{"formula": "FeO7P2", "sg": "P2_1, monoclinic", "xc": "r2SCAN+U", "hole mass 8° off the a-axis [m0]": 2.1, "effective hole mass parallel to b [m0]": 5.3, "effective mass of holes at 8° to the ab-plane normal [m0]": 8.6}
{"formula": "Cs2F6RbSm", "sg": "P2_1/c, monoclinic", "xc": "DFT (r2SCAN)", "remark": "4f levels left out", "calculated Eg [eV]": 7.2}
{"formula": "LuO6Y3", "sg": "C2, monoclinic", "case": "O self-interstitial (O_i)", "xc": "r2SCAN with HSE06 band edges", "trap level Et − Ev (0/-2) [eV]": 1.94, "trap depth Ec − Et (0/-2) [eV]": 3.66}
{"formula": "MgScYZn", "sg": "P4mm, tetragonal", "xc": "DFT (r2SCAN)", "principal EFG component Vzz at the Y site [×10²¹ V/m²]": -2.17, "electric field gradient asymmetry η at the yttrium nucleus": 0.00, "principal EFG component Vzz at the Sc site [×10²¹ V/m²]": 1.21, "electric field gradient asymmetry η at the scandium nucleus": 0.00, "Sc NQCC (absolute value) [MHz]": 6.44, "highest zero-field quadrupole resonance frequency of the Sc nuclei [MHz]": 1.38}
{"formula": "ferroelectric orthorhombic HfO2", "case": "O–Si defect pair (O_i–Si_Hf)", "xc": "hybrid DFT (HSE06)", "binding energy for Fermi level in the middle of the gap (positive if bound) [eV]": 1.03, "binding energy for neutral defects (positive if bound) [eV]": 0.97}
{"formula": "zinc-blende ZnSe", "sg": "F-43m", "case": "vacancy of Se next to a vacancy of Zn", "xc": "hybrid DFT (HSE06)", "metastable trap level Et − Ev (-1/-2) [eV]": 1.47, "metastable trap depth Ec − Et (-1/-2) [eV]": 0.95}
{"formula": "orthorhombic CaTiO3(010)/cubic SrTiO3(100) junction", "xc": "r2SCAN+rVV10 with HSE06 band edges", "valence-band edge of CaTiO3 above that of SrTiO3 [eV]": -0.400, "conduction-band edge of CaTiO3 above that of SrTiO3 [eV]": 0.191}
{"formula": "Cu2Rb2S4Th", "sg": "C2/m, monoclinic", "xc": "DFT (r2SCAN)", "heat of formation [eV per atom]": -1.4}
{"formula": "GeLaNiSi", "sg": "Cmcm, orthorhombic", "xc": "DFT (r2SCAN)", "interband imaginary permittivity ε″ at 0.5 eV": 30, "interband imaginary permittivity ε″ at 0.75 eV": 21, "interband imaginary permittivity ε″ at 1 eV": 19, "interband imaginary permittivity ε″ at 1.25 eV": 19, "interband imaginary permittivity ε″ at 1.5 eV": 19, "interband imaginary permittivity ε″ at 2 eV": 17}
{"formula": "ZnPb4S4Se", "sg": "P1", "xc": "hybrid DFT (HSE06)", "atomic volume [Å³ per atom]": 26}
{"formula": "Ag6BiF12", "sg": "P-1", "case": "(001) surface, ending in F over Ag and F, from the bulk band edges", "xc": "DFT (r2SCAN)", "E_vac − E_CBM [eV]": 6.2}
{"formula": "Cl6CsRbTh", "sg": "P-31c, trigonal", "xc": "r2SCAN+rVV10", "distance to the convex hull [meV atom⁻¹]": 87, "cohesive energy Ec [eV per atom]": 4.23, "density ρ [g/cm³]": 3.14, "formation energy with SOC [eV per atom]": -2.466}
{"formula": "MgBe3Ge4P8", "sg": "C2", "case": "-0.75% biaxial strain in the (001) plane", "xc": "DFT (r2SCAN)", "orientationally averaged effective hole mass (harmonic average) [m0]": 0.319, "strain energy [meV atom⁻¹]": 1.317, "average of the two in-plane principal stresses (tension taken as positive) [GPa]": -1.444}
{"formula": "tetragonal CuAlSe2(110)/tetragonal CuGaS2(110) junction", "xc": "r2SCAN+rVV10 with HSE06 band edges", "valence-band edge of CuAlSe2 above that of CuGaS2 [eV]": 0.139, "conduction-band edge of CuAlSe2 above that of CuGaS2 [eV]": 0.265}
{"formula": "HfN4Ti4", "sg": "I4/m, tetragonal", "xc": "DFT (r2SCAN)", "atomic volume [Å³ per atom]": 11}
{"formula": "La2NiPt3Si4", "sg": "P-4m2, tetragonal", "xc": "DFT (r2SCAN)", "N_5d(EF) of La in states/(eV·La atom)": 0.72, "N_4f(EF) of La in states/(eV·La atom)": 0.088, "N_3d(EF) of Ni in states/(eV·Ni atom)": 0.86, "N_5d(EF) of Pt in states/(eV·Pt atom)": 0.27, "N_3p(EF) of Si in states/(eV·Si atom)": 0.39}
{"formula": "Fe2Ge2LaSi4Y", "sg": "Amm2, orthorhombic", "case": "keeping the LaYRu2Ge2Si4 lattice", "xc": "DFT (PBEsol)", "D(E) averaged from about 0.2 eV below to about 0.2 eV above EF [states/eV per atom]": 0.454}
{"formula": "N2ScY", "sg": "R-3m, rhombohedral", "case": "CB electrons", "xc": "HSE06 + spin-orbit coupling", "absolute Seebeck coefficient S(T = 900 K) at doping level N = 1e+18 cm⁻³ [uV/K]": -557, "absolute Seebeck coefficient S(T = 900 K) at doping level N = 1e+19 cm⁻³ [uV/K]": -394, "absolute Seebeck coefficient S(T = 900 K) at doping level N = 1e+20 cm⁻³ [uV/K]": -205, "absolute Seebeck coefficient S(T = 900 K) at doping level N = 1e+21 cm⁻³ [uV/K]": -67}
{"formula": "Nowotny–Juza AsLiMg", "case": "p-type transport", "xc": "r2SCAN + spin-orbit coupling", "absolute Seebeck coefficient S(T = 300 K) at doping level N = 1e+18 cm⁻³ [uV/K]": 527, "absolute Seebeck coefficient S(T = 300 K) at doping level N = 1e+19 cm⁻³ [uV/K]": 332, "absolute Seebeck coefficient S(T = 300 K) at doping level N = 1e+20 cm⁻³ [uV/K]": 160, "absolute Seebeck coefficient S(T = 300 K) at doping level N = 1e+21 cm⁻³ [uV/K]": 58}
{"formula": "Ho3Li4NdSe8", "sg": "R-3m, rhombohedral", "xc": "r2SCAN shifted to the HSE06 gap", "ordinary refractive index at 589 nm": 2.71, "nc(589 nm)": 2.56}
{"formula": "Fm-3m SrF2(110) on P63/mmc WS2(0001), fit 2", "xc": "r2SCAN+rVV10", "interfacial work of separation [J/m^2]": 0.303, "minimum atom–atom distance between film and substrate [Å]": 3.14, "interface dipole [eV]": -0.168}
{"formula": "AsNaO5Ru", "sg": "C2/c, monoclinic", "xc": "hybrid DFT (HSE06)", "calculated Eg [eV]": 2.2}
{"formula": "BaCaO9P2V", "sg": "P2_1/c, monoclinic", "xc": "r2SCAN+U", "remark": "the magnetic order is undecided", "magnetic moment [μB/atom]": 0.1}
{"formula": "1L-MoSSe (Se side down) supported on TaN(110)", "xc": "r2SCAN+rVV10 with HSE06 band edges", "remark": "this method failed a lab check: a barrier's change between two contacts, against spectra", "φBn [eV]": 0.572, "φBp [eV]": 1.375}
{"formula": "Bi4O8TeY2", "sg": "Cmmm, orthorhombic", "xc": "r2SCAN+rVV10", "modulus of rigidity [GPa]": 34, "elastic modulus [GPa]": 84}
{"formula": "Ag2Au5Ga", "sg": "Pbam", "xc": "DFT (r2SCAN)", "real part of the relative permittivity at 633 nm": -16, "dielectric loss factor ε″ at 633 nm wavelength": 9.5}
{"formula": "Co2Fe2MnTi3", "sg": "R-3m, rhombohedral", "xc": "DFT (r2SCAN)", "atomic volume [Å³ per atom]": 13}
{"formula": "CaH4O8P2", "sg": "P-1, triclinic", "case": "CB electrons", "xc": "HSE06 + spin-orbit coupling", "(S²σ/τ)_max at T = 300 K [×10¹⁰ W/(m K² s)]": 3.0, "(S²σ/τ)_max at T = 600 K [×10¹⁰ W/(m K² s)]": 8.2, "(S²σ/τ)_max at T = 900 K [×10¹⁰ W/(m K² s)]": 15}
{"formula": "Li3NdSe6Y2", "sg": "C2/m, monoclinic", "xc": "DFT (r2SCAN)", "remark": "4f levels left out", "distance to the convex hull [meV atom⁻¹]": 2, "density ρ [g/cm³]": 4.75}
{"formula": "CeIn3", "sg": "Pm-3m, cubic", "xc": "PET-OMat (a learned potential that was trained on PBE), at its own relaxed structure and not DFT's", "atomic volume [Å³ per atom]": 26, "measured": "volume 25.80 Å³/atom (diffraction)"}
{"formula": "Pd2RuSe2", "sg": "Ibam, orthorhombic", "case": "ruthenium-99 Mössbauer spectra", "xc": "DFT (r2SCAN)", "isomeric shift of ruthenium referred to Ru metal [mm/s]": -0.50, "nuclear quadrupole coupling constant of ruthenium [mm/s]": -0.25, "principal EFG component Vzz at the Ru site [×10²¹ V/m²]": -3.27, "electric field gradient asymmetry η at the ruthenium nucleus": 0.14}
{"formula": "LuNi5(21-31) surface", "sg": "P6/mmm, hexagonal", "xc": "DFT (r2SCAN)", "work function [eV]": 4.2}